First-principles data

| Compound | Symmetry | System | Method | Remark | Result | experiment |
|---|---|---|---|---|---|---|
| monoclinic Ag2HgAl2Se5 | C2, no. 5 | - | r²SCAN | - | formation energy with respect to competing phases 19 meV per atom | - |
| cubic CaDyS2 | Fd-3m, no. 227 | - | r²SCAN | - | volumetric mass density 5.10 g/cm³; formation energy with respect to competing phases 21 meV per atom; DOS(E_F) 0.34 per eV per atom | - |
| tetragonal KMo2O6 | P4/mmm, no. 123 | - | r2SCAN+U | - | net spin moment 0.00 μ_B/atom | - |
| triclinic TlAlSi2S6 | P1, no. 1 | - | HSE | - | theoretical minimum vertical gap between the valence and conduction bands 4.17 eV | - |
| Fe3Si | Pm-3m | transition: Curie | PBE linear response, Monte Carlo | - | Curie temperature from linear response 779 K | Fe3Si (Fm-3m): Curie temperature 530 °C |
| monoclinic Ba2CoGeO6 | P21, no. 4 | - | r2SCAN+U | - | theoretical energy gap 1.61 eV | - |
| tetragonal CoPtMnNi | P4mm, no. 99 | - | PET-OMat-S (machine-learned potential) | doubtful: it relaxed to a cell whose proportions differ from the given one's by over 8% | elastic constant C44 117.8 GPa; Poisson's ratio (Voigt–Reuss–Hill average) 0.340; longitudinal sound velocity v_l (polycrystalline) 4.665 km s⁻¹; polycrystalline shear wave velocity 2.295 km s⁻¹; Θ_D (elastic) 329.9 K | - |
| orthorhombic TaNbO5 | Pmc21, no. 26 | -1.5% isotropic strain within the (010) plane | RPBE | - | hole effective mass m_h* harmonically averaged over directions 3.863 m₀ | - |
| Gd3S5 | P1 | - | GGA-PBE | - | formation energy per atom -1.94 eV atom⁻¹ | - |
| NiAs-type SnCu | P63/mmc, no. 194 | - | LDA | - | density of states within about 0.2 eV of the Fermi energy 0.321 states/eV per atom; ⟨v_F⟩ 11.19 10⁵ m/s | - |
| hcp titanium | - | - | GGA-PBE | - | average volume per atom 17.4 Å³ per atom | volume 17.66 Å³/atom (diffraction) |
| CoF3 | P42/mnm | - | r2SCANh | - | net spin moment 0.00 μ_B/atom | - |
| cubic Ba2CaMoO6 | Fm-3m, no. 225 | - | r2SCANh | - | theoretical minimum vertical gap between the valence and conduction bands 3.37 eV; volumetric mass density 5.74 g/cm³; formation energy with respect to competing phases -46 meV per atom | - |
| ilmenite-type lithium metatantalate | - | - | HSE | - | theoretical minimum vertical gap between the valence and conduction bands 6.12 eV | LiTaO3 (R3c): smallest direct gap 4.9 eV (298 K) |
| Eu2O2Br | I4/mmm | - | GGA-PBE | - | average volume per atom 21.8 Å³ per atom | - |
| orthorhombic Ag2AuI3 | Cmc21, no. 36 | - | r2SCAN+rVV10 | - | net spin moment 0.00 μ_B/atom | - |
| UIrGe | Pnma | - | r²SCAN | - | volumetric mass density 14.63 g/cm³; formation energy with respect to competing phases -104 meV per atom; cohesion energy 6.25 eV atom⁻¹; DOS(E_F) 0.49 per eV per atom | - |
| monoclinic Pb2GaNbO6 | C2, no. 5 | non-spin-polarized | r²SCAN | - | average volume per atom 12.8 Å³ per atom | - |
| tetragonal RbVO2 | I-42d, no. 122 | - | r2SCAN+U+rVV10 | - | theoretical minimum vertical gap between the valence and conduction bands 0.55 eV | - |
| Ga2AlN3 | P3m1 | -1% biaxial strain in the (0001) plane | B3LYP | - | theoretical energy gap 4.19 eV | Ga2AlN3 (alloy, P63mc): band gap 4.09 eV (film, photoluminescence peak) |
| monoclinic AgScF4 | P21/c, no. 14 | - | the Bethe-Salpeter equation (on r2SCAN's bands) | - | BSE binding energy of the lowest singlet exciton 1.834 eV; energy of the first bright exciton relative to the lowest singlet 1567 meV; total oscillator strength of the first bright excitonic transition 0.16 per nm³; oscillator strength of the first bright exciton along its strongest polarization direction 0.5 per nm³; singlet–triplet energy gap ΔE_ST 404.4 meV | - |
| monoclinic BiSbTe3 | C2/m, no. 12 | 2D sheet, 2 monolayers | PET-OMAD-S+D3(BJ) (machine-learned potential) | - | cleaving energy 0.77 J/m² | - |
| Hf2GeO6 | C2/c | - | GGA-PBE | - | formation energy per atom -2.79 eV atom⁻¹ | - |
| tetragonal NaTl2 | I4/mmm, no. 139 | - | the RPA on formation and cohesion (on PBEsol's orbitals) | - | RPA atomization energy per atom 1.86 eV atom⁻¹; formation energy in the random phase approximation -0.09 eV atom⁻¹ | - |